DFT results

Task: estimate the PBEsol result for AuAgY₂Sr₂Se₂Te₄ (Amm2) (remark: without LO-TO splitting).
Answer: ω_max(Γ) 172 cm⁻¹

Task: estimate the r2SCAN result for NbBiBa₂O₆ (R-3) (+2% biaxial strain in the (0001) plane, other dimensions held) (remark: without LO-TO splitting).
Answer: ω_max(Γ) 716 cm⁻¹

Task: estimate the SevenNet-l3i5+D3(BJ) (machine-learned potential) result for PtMnO₄ (C2/m) (remark: without LO-TO splitting).
Answer: ω_max(Γ) 550 cm⁻¹

Task: estimate the PBEsol result for MgCdO2 (Pmmn) (remark: without LO-TO splitting).
Answer: ω_max(Γ) 498 cm⁻¹

Q: What does r2SCANh give for α-BiBO (C2) (remark: without LO-TO splitting)?
A: The ω_max(Γ) is 1493 cm⁻¹.
As measured, it has a highest zone-centre phonon of 1484 cm⁻¹ (single crystal, 300 K, polarized infrared reflectivity).

Q: What does PBEsol give for Al₄NP₂As (Pmm2) (+1% uniaxial strain along [001]) (remark: without LO-TO splitting)?
A: The ω_max(Γ) is 516 cm⁻¹.

Task: estimate the r2SCAN result for KNa2Au3P2 (R-3m) (+3% shear strain between [1-100] and [0001]) (remark: without LO-TO splitting).
Answer: ω_max(Γ) 358 cm⁻¹

Task: estimate the PET-OMat-S (machine-learned potential) result for Cu₂Hf (P6/mmm) (+0.75% biaxial strain in the (0001) plane) (remark: without LO-TO splitting).
Answer: ω_max(Γ) 224 cm⁻¹

Task: estimate the r2SCAN+rVV10 result for HgP₂ (P-3m1) (remark: without LO-TO splitting).
Answer: ω_max(Γ) 540 cm⁻¹

Task: estimate the r2SCAN+rVV10 result for HgC₃NH₄Cl₂ (P-1) (remark: without LO-TO splitting).
Answer: ω_max(Γ) 3165 cm⁻¹

Task: estimate the PET-OMat-S (machine-learned potential) result for SnNiIn2 (P3m1) (remark: without LO-TO splitting).
Answer: ω_max(Γ) 195 cm⁻¹

Q: What does PET-OMat-S (machine-learned potential) give for IrPdGeSi (P4mm) (remark: without LO-TO splitting)?
A: The ω_max(Γ) is 341 cm⁻¹.